At the r2SCAN+D3(BJ) level, monoclinic SbS2 (space group C2) shows an average volume per atom of 24 Å³ per atom. At the PET-MAD-S 1.6 (machine-learned potential) level, cubic Ta3Sb (space group Pm-3n) shows an average volume per atom of 18 Å³ per atom. In the lab, it shows a volume of 18.24 Å³/atom (diffraction).